With DFT (PBEsol), we obtain for Al$_{2}$BGaN$_{4}$ (I-42m, #121) (+1.6% equibiaxial strain in (100)) a volume per atom of 9.5 Å3/atom. Calculations on CsLi(N3)2 (P21/m) with r2SCAN+rVV10 yield a volume per atom of 17.9 Å3/atom. With r2SCAN+rVV10, we obtain for AsSbY$_{2}$ (Fd-3m, #227) a volume per atom of 26.9 Å3/atom. Calculations on AuSbSr (P-6m2, #187) with DFT (PBEsol) yield a volume per atom of 27.8 Å3/atom. Experiment gives AuSbSr (P63/mmc) a volume of 27.40 Å³/atom (diffraction). Calculations on U2NiC3 (P4/nmm) with DFT (r2SCAN) yield a volume per atom of 12.7 Å3/atom. With r2SCAN+rVV10, we obtain for RaHfS3 (Pnma) a volume per atom of 25.1 Å3/atom. With DFT (r2SCAN), we obtain for H$_{6}$Sr$_{2}$Zn (Fm-3m, #225) a volume per atom of 11.8 Å3/atom. Calculations on c-boron nitride (-3% equibiaxial strain in (110)) with DFT (PBEsol) yield a volume per atom of 5.6 Å3/atom. When unstrained BN (F-43m) is measured, the volume is 5.91 Å³/atom (diffraction).